Table 4. First ionization energy of some elements
Element	IE (eV)
thulium	6.18
ytterbium	6.25
lutetium	5.43
hafnium	6.83
tantalum	7.55
tungsten	7.86
rhenium	7.83
osmium	8.44
iridium	8.97
platinum	8.96